First-principles data

Sr6Mn5O15 [R32] by HSE06 -> maximum absolute site-projected moment within Mn spheres 4.16 μ_B
Na2Fe(PO4)F [Pbcn] by HSE06 -> maximum absolute site-projected moment within Fe spheres 3.45 μ_B
K3NaCr2Br9 [P-3m1] by HSE06 -> maximum absolute site-projected moment within Cr spheres 3.25 μ_B
NaFe2O3 [P21/m] by HSE06 -> maximum absolute site-projected moment within Fe spheres 3.95 μ_B, maximum absolute site-projected moment within O spheres 0.21 μ_B
LiFeF5 [C2/c] by HSE06 -> maximum absolute site-projected moment within Fe spheres 3.23 μ_B
LiMoP2O7 [P2_1] by HSE06 -> maximum absolute site-projected moment within Mo spheres 1.76 μ_B
SrCrSn(PO4)3 [R-3] by HSE06 -> maximum absolute site-projected moment within Cr spheres 2.46 μ_B
Rb3KCr2Cl9 [P-3m1] by HSE06 -> maximum absolute site-projected moment within Cr spheres 3.11 μ_B
In3VO6 [R-3] by HSE06 -> maximum absolute site-projected moment within V spheres 1.58 μ_B
FeF3 (iron trifluoride) [R-3] by HSE06 -> maximum absolute site-projected moment within Fe spheres 4.12 μ_B; vs expt.: FeF3 (pyrochlore, Fd-3m): ordered moment 3.32 μB (for Fe, neutron diffraction)
RbFeMo2O8 (rubidium iron molybdate) [P-3] by HSE06 -> maximum absolute site-projected moment within Fe spheres 4.08 μ_B; vs expt.: ordered moment 3.9 μB (for Fe)
KFeMo2O8 [P-3m1] by HSE06 -> maximum absolute site-projected moment within Fe spheres 4.08 μ_B